r2SCAN meta-GGA run on ZnMg11Ca [C2/m] finished: stiffness coefficient c44 = 34.0 GPa, stiffness coefficient c55 = 24.1 GPa, stiffness coefficient c66 = 23.4 GPa, stiffness coefficient c15 = 0.0 GPa, stiffness coefficient c25 = -3.6 GPa, stiffness coefficient c35 = 0.4 GPa
r²SCAN + spin-orbit coupling run on B-vanadia [C2/c], holes finished: (PF/τ)_max (300 K) = 9.3 ×10¹⁰ W/(m K² s), (PF/τ)_max (600 K) = 25 ×10¹⁰ W/(m K² s), (PF/τ)_max (900 K) = 40 ×10¹⁰ W/(m K² s)
r2SCAN meta-GGA run on FeFr3F6 [Fm-3m] finished: hole effective mass (harmonic mean over directions) = 1.649 m₀, highest spin moment of any atom = 4.174 μ_B
r2SCAN meta-GGA run on Cr3Ti2Si [P63/mmc] finished: Cr quadrupolar coupling constant C_Q (absolute value) = 10.0 MHz, highest-frequency Cr NQR line = 5.77 MHz, EFG V_zz (Si) = -2.92 ×10²¹ V/m², asymmetry parameter η of the Si EFG tensor = 0.00
r2SCAN meta-GGA run on CaMgB14 [Imma] finished: vibrational Helmholtz free energy at 50 K = 119 meV per atom, vibrational Helmholtz free energy at 100 K = 119 meV per atom, vibrational Helmholtz free energy at 200 K = 117 meV per atom, vibrational Helmholtz free energy at 298 K = 111 meV per atom, vibrational Helmholtz free energy at 600 K = 69 meV per atom, vibrational Helmholtz free energy at 1000 K = -35 meV per atom
r²SCAN+rVV10 run on MgHoRbCl6 [P-31c] finished: effective hole mass parallel to the ab plane = 5.4 m₀, m_h* along c = 17 m₀
r2SCAN meta-GGA run on InPdLa4 [F-43m] finished: slope of ln(magnetic moment) vs. ln(volume) = 0.35, K = 45.9 GPa
r²SCAN+rVV10 with HSE06 band edges run on Zn2TeSe [P-4m2], Te on Zn's site, in the growth that favours it most finished: E_form (E_F at midgap) = 1.98 eV
rev-vdW-DF2 run on TaScP2 [P4/mmm], same cell size and shape as ScZrP2 finished: DOS within ~0.2 eV of E_F = 0.565 states/eV per atom, average Fermi velocity = 6.140 10⁵ m/s
r2SCAN meta-GGA run on diamond cubic elemental tin, +3% (001) biaxial strain finished: volume = 37 Å³/atom; vs measured: unstrained Sn (Fd-3m): volume 34.19 Å³/atom (diffraction)
r2SCAN meta-GGA run on Cu8Ni [I4/mmm], lithium-for-copper substitution (next to 10 Cu and 2 Ni), 1 out of 24 finished: substitution energy E_sub = 0.0 eV
r2SCAN meta-GGA run on anatase titania finished: formation enthalpy = -3.3 eV per atom; vs measured: formation enthalpy -938.92 kJ/mol (anatase, 298 K)
r2SCAN meta-GGA run on NaGe2N3 [Cmc21], at 600 K finished: phonon frequency below which 50% of the heat is carried = 75 cm-1, phonon frequency below which 90% of the heat is carried = 224 cm-1
r2SCAN meta-GGA run on FeHfSi [P-62m] finished: net magnetization = 0.0 μ_B/atom
r²SCAN+rVV10 run on MgSbS2Br [C2/m] finished: average net Bader charge per Mg atom = 1.70 e, average net Bader charge per Sb atom = 1.32 e, average net Bader charge per S atom = -1.11 e, average net Bader charge per Br atom = -0.81 e
r2SCAN meta-GGA run on CoMgCsH6 [P312] finished: stiffness coefficient c11 = 66.2 GPa, stiffness coefficient c12 = 23.7 GPa, stiffness coefficient c13 = 12.4 GPa, stiffness coefficient c33 = 58.0 GPa, stiffness coefficient c44 = 8.3 GPa, stiffness coefficient c15 = -3.5 GPa